Calculated properties

Compound; Symmetry; Functional; Formation energy [eV/atom]; measured
orthorhombic lanthanum iron oxide; -; vdW-DF3-opt2; -2.6; formation enthalpy -1374 kJ/mol (298 K)
As1 La3 O6; No. 36; DFT-r2SCAN; -3.1; -
Al2 As1 Au5 Sr1; No. 25; DFT-r2SCAN; -0.5; -
HfRuSi; P-62m; DFT-r2SCAN; -1.0; -
Au1 Ra1 Se3 Y1; No. 63; r2SCAN+rVV10; -1.7; -
Cd2 Mg1 Se5 Zn2; No. 119; DFT-r2SCAN; -0.9; -
Lu1 Na1 Te2; No. 194; MACE-MPA-0 (machine-learned potential); -1.3; -
Al2 As2 O7 Ra1; No. 155; DFT-r2SCAN; -2.5; -